{"compound": "orthorhombic CsPdUS3", "space_group": "Cmcm", "method": "r2SCAN+rVV10 shifted to the HSE06 gap", "refractive index along the a axis at 589 nm": 2.36, "refractive index n_b at 589 nm": 2.49, "refractive index for 589 nm light polarised parallel to the c-axis": 3.06}
{"compound": "orthorhombic Sc4GaS3", "space_group": "Cmmm", "method": "DFT (r2SCAN)", "theoretical density [g/cc]": 3.87, "formation energy ΔE_cp relative to the most competing phases [meV per atom]": 43, "E_coh [eV atom⁻¹]": 5.21, "density of states at the Fermi level [per eV per atom]": 0.40}
{"compound": "NbZn2Ga", "space_group": "P42/mmc", "system": "(111) surface", "method": "DFT (r2SCAN)", "specific surface energy [J/m^2]": 2.0}
{"compound": "MgB4", "space_group": "Pnma", "method": "DFT (r2SCAN)", "atomic volume [Å³ per atom]": 9, "lab value": "volume 9.04 Å³/atom (diffraction)"}
{"compound": "orthorhombic Ag2SnSiTe4", "space_group": "Fmm2", "method": "r2SCAN+rVV10", "effective mass of electrons [m_0]": 0.22}
{"compound": "rhombohedral Ta2PtAl3", "space_group": "R-3m", "method": "DFT (r2SCAN)", "magnitude of e²qQ/h at the Al site [MHz]": 3.46, "Al NQR frequency ν_NQR (highest line) [MHz]": 1.04}
{"compound": "monoclinic Fr2Tl3F5", "space_group": "C2/m", "method": "r2SCAN shifted to the HSE06 gap", "threshold energy for direct absorption of 1 per micrometer [eV]": 3.69, "computed absorption onset relative to the band gap [eV]": 0.00, "threshold energy for direct absorption of 10 per micrometer [eV]": 4.24, "α_dir(589 nm) [per μm]": 0.00, "ideal solar cell efficiency for a 0.5 μm thick absorber with direct absorption only [%]": 0.6}
{"compound": "orthorhombic Ca2Mn4N2AsP", "space_group": "Amm2", "method": "DFT (r2SCAN)", "remark": "not the ground state", "density of states N(E) averaged over approximately E_F ± 0.4 eV [states/eV per atom]": 0.580, "degree of spin polarisation around E_F [%]": 17.60, "maximum spin magnetic moment on a single atom [Bohr magnetons]": 2.627}
{"compound": "tetragonal ZnF2", "system": "holes", "method": "r2SCAN+SOC", "(PF/τ)_max (300 K) [×10¹⁰ W/(m K² s)]": 59, "(PF/τ)_max (600 K) [×10¹⁰ W/(m K² s)]": 91, "(PF/τ)_max (900 K) [×10¹⁰ W/(m K² s)]": 100}
{"compound": "rhombohedral Y3Mg2CrS8", "space_group": "R-3m", "method": "DFT (r2SCAN)", "G [GPa]": 27.0, "Young's modulus [GPa]": 71.7, "Poisson's ratio σ": 0.33, "theoretical density [g/cc]": 3.19, "hydrostatic bulk modulus [GPa]": 68.4, "universal anisotropy index A^U": 0.44}
{"compound": "cubic BAs", "space_group": "F-43m", "system": "germanium at the boron position, under the most favorable growth conditions for the defect", "method": "r2SCAN with HSE06 band edges", "remark": "further charges may be stable", "defect formation energy E^f for a mid-gap Fermi level [eV]": 2.13}
{"compound": "Dy3Sb2Se", "space_group": "Immm", "system": "(010) surface", "method": "r2SCAN+rVV10", "workfunction [eV]": 3.3}
{"compound": "monoclinic AgGa2Te3I", "space_group": "Cm", "method": "r2SCAN+rVV10 shifted to the HSE06 gap", "computed absorption onset relative to the band gap [eV]": 0.39, "threshold energy for direct absorption of 10 per micrometer [eV]": 2.64, "α_dir(589 nm) [per μm]": 3.5, "ideal solar cell efficiency for a 0.5 μm thick absorber with direct absorption only [%]": 25.5}
{"compound": "orthorhombic CsCoScSe3", "space_group": "Cmcm", "method": "DFT (r2SCAN)", "Néel temperature [K]": 103, "mean-field ordering temperature [K]": 219, "Weiss temperature θ_W [K]": -224, "width of the magnon spectrum [meV]": 44, "fastest spin-wave speed [km/s]": 26}
{"compound": "SrHfS3", "space_group": "R3c", "method": "DFT (r2SCAN)", "ΔE(VB1–VB2) [eV]": 0.22}
{"compound": "orthorhombic LiMnUSe4", "space_group": "Imma", "method": "hybrid DFT (HSE06)", "computed E_g [eV]": 0.3}